Q: What does PBEsol give for OsCa$_{3}$LiO$_{6}$ in R-3c, No. 167?
A: The v$_{L}$ is 6.04 km/s, the S-wave velocity V$_{S}$ is 3.40 km/s and the Debye temperature θ$_{D}$ is 493 K.

Q: What does r2SCAN with HSE06 band edges give for interstitial O in Ca5Ga6O14 in Cmc21?
A: The number of unpaired electrons (q = +2) is 0.00, the number of unpaired electrons (q = +1) is 1, the number of unpaired electrons (q = 0) is 0.00, the number of unpaired electrons (q = -1) is 1 and the number of unpaired electrons (q = -2) is 0.00.

Task: estimate the revPBE+D3 result for Hg$_{3}$AsS$_{4}$Br in P6$_{3}$mc, No. 186.
Answer: a-axis length 7.500 Å and c-axis length 8.917 Å
In the lab, it shows a = 7.437, c = 9.347 Å (single crystal, 293 K, single-crystal X-ray diffraction).

Task: estimate the r2SCAN with HSE06 band edges result for v$_{\mathrm{O}}$ in AgSO$_{3}$F in P2$_{1}$, No. 4 (site 2a at 0.22 0.62 0.89, in the growth that favours it most) (remark: further charges may be stable).
Answer: formation energy E$_{f}$ of the defect with charge 0 for a Fermi level at the top of the valence band 0.59 eV

Task: estimate the LDA result for Rb$_{2}$Cd$_{2}$SbBi in P4mm, No. 99 (on the lattice of Rb2Cd2AsBi).
Answer: electronic DOS in a window of about ±0.2 eV centered on the Fermi energy 0.096 states/eV per atom

Q: What does r2SCAN give for Sn$_{2}$NiSc$_{6}$ in P-62m, No. 189?
A: The plasma energy is 3.09 eV, the root-mean-square Fermi velocity is 3.48 ×10⁵ m/s, the bulk resistivity × electron mean free path is 19.5 ×10⁻¹⁶ Ω m², the lowest plasma frequency ω$_{p}$ is 1.47 eV, the largest principal plasma frequency is 4.93 eV and the ρ × λ (best axis) is 8.14 ×10⁻¹⁶ Ω m².

Task: estimate the r2SCAN+U result for PuRhSr$_{2}$O$_{6}$ in P2$_{1}$/c, No. 14.
Answer: opposite-spin valence band edge below the VBM 0.10 eV and opposite-spin conduction band edge above the CBM 0.91 eV

Q: What does r2SCAN+U give for V$_{4}$Cu$_{3}$YO$_{12}$ in C2/m, No. 12?
A: The ε$_{2}$ at 0.5 eV excluding the intraband (Drude) term is 5.5, the ε$_{2}$ at 0.75 eV excluding the intraband (Drude) term is 8.9, the ε$_{2}$ at 1 eV excluding the intraband (Drude) term is 8.7, the ε$_{2}$ at 1.25 eV excluding the intraband (Drude) term is 6.3, the ε$_{2}$ at 1.5 eV excluding the intraband (Drude) term is 5.7 and the ε$_{2}$ at 2 eV excluding the intraband (Drude) term is 3.6.

Task: estimate the r2SCAN result for In$_{2}$Te$_{3}$ in Imm2, No. 44.
Answer: ΔH$_{f}$ -0.45 eV per atom
When In2Te3 (ZnS type, F-43m) is measured, the formation enthalpy is -199 kJ/mol (298 K).

Q: What does r2SCAN+U give for LaCrSeO6 in P-31c (at 600 K)?
A: The median phonon mean free path for heat conduction is 7.4 nm, the median heat-carrier speed is 2.7 km/s and the thermal-conductivity-weighted median phonon lifetime is 3.0 ps.

Task: estimate the PBEsol result for Ga$_{5}$CoIr$_{6}$(001) in Immm, No. 71 (12.7 Å film).
Answer: WF 5.11 eV

Q: What does HSE06 + SOC give for holes in CdAlSbTe in R3m?
A: The maximum power factor per unit relaxation time (PF/τ) at 300 K is 4.9 ×10¹⁰ W/(m K² s), the maximum power factor per unit relaxation time (PF/τ) at 600 K is 16 ×10¹⁰ W/(m K² s) and the maximum power factor per unit relaxation time (PF/τ) at 900 K is 29 ×10¹⁰ W/(m K² s).

Task: estimate the r2SCAN+rVV10 result for non-crystalline germanium-antimony-tellurium (21 at.% Ge, 23 at.% Sb and 56 at.% Te) (remark: a learned potential made the glass; this method failed its lab check; its conductivities tend to be low).
Answer: k$_{AF}$ (T = 100 K) 0.154 W/mK, k$_{AF}$ (T = 150 K) 0.161 W/mK, k$_{AF}$ (T = 200 K) 0.163 W/mK, k$_{AF}$ (T = 250 K) 0.165 W/mK, k$_{AF}$ (T = 400 K) 0.166 W/mK and k$_{AF}$ (T = 500 K) 0.166 W/mK

Task: estimate the r2SCAN+rVV10 result for YBa$_{3}$Se$_{4}$ in Cmmm, No. 65.
Answer: computed band-gap energy 0.00 eV

Task: estimate the r2SCAN+U shifted to the HSE06 gap result for VTl$_{2}$F$_{6}$ in C2/m, No. 12.
Answer: direct absorption onset at α = 1 μm⁻¹ 3.24 eV, computed optical absorption onset relative to E$_{g}$ 0.19 eV, direct absorption onset at α = 10 μm⁻¹ 4.77 eV, 589 nm absorption coefficient due to k-conserving transitions 0.00 per μm and ideal solar cell efficiency η (thickness L = 0.5 μm, direct absorption) 0.9 %

Task: estimate the HSE06 result for Cr$_{4}$TaHf in F-43m, No. 216.
Answer: electronic DOS in a window of about ±0.4 eV centered on the Fermi energy 0.400 states/eV per atom

Q: What does r2SCAN give for AgRuLa$_{2}$C in P4/mmm, No. 123?
A: The La 5d projected DOS at the Fermi level (states/eV per La atom) is 0.59, the La 4f projected DOS at the Fermi level (states/eV per La atom) is 0.058, the Ru 4d projected DOS at the Fermi level (states/eV per Ru atom) is 0.49, the Ag 4d projected DOS at the Fermi level (states/eV per Ag atom) is 0.048 and the C 2p projected DOS at the Fermi level (states/eV per C atom) is 0.17.

Q: What does r2SCAN give for AlInBa$_{3}$Ge$_{2}$ in Imm2, No. 44?
A: The single-crystal elastic constant C11 is 83.4 GPa, the single-crystal elastic constant C12 is 14.9 GPa, the single-crystal elastic constant C13 is 18.0 GPa, the single-crystal elastic constant C22 is 61.9 GPa, the single-crystal elastic constant C23 is 22.1 GPa and the single-crystal elastic constant C33 is 64.4 GPa.

Q: What does PBEsol give for a (100) film of NiTiBaAs$_{2}$ (about 12 Å thick, with Zr for the outermost Ti)?
A: The WF is 3.76 eV.

Q: What does r2SCAN+U give for Ni2(SeO3)F2 in Pnma?
A: The electron density-of-states effective mass is 1.8 m_0, the effective density of states in the conduction band at 300 K is 5.9e+19 per cm³, the energy of the next same-spin conduction band above the lowest conduction band is 0.16 eV, the m$_{h}$ is 5.8 m_0, the effective hole mass for density of states calculations is 10 m_0 and the effective density of states in the valence band at 300 K is 8.1e+20 per cm³.

Task: estimate the HSE06 result for TiGe in Cmcm, No. 63.
Answer: computed band-gap energy 0.00 eV

Task: estimate the r2SCAN result for a-Mo$_{7}$B$_{3}$ (remark: a learned potential made the glass; not converged).
Answer: S(300 K) -3.1 μV K⁻¹

Q: What does PBEsol give for NiInGaTe4 in I-4?
A: The electronic DOS in a window of about ±0.2 eV centered on the Fermi energy is 0.807 states/eV per atom.

Task: estimate the r2SCAN result for Ga$_{3}$Pd$_{4}$Ge in R3, No. 146.
Answer: V/N 14.9 Å3/atom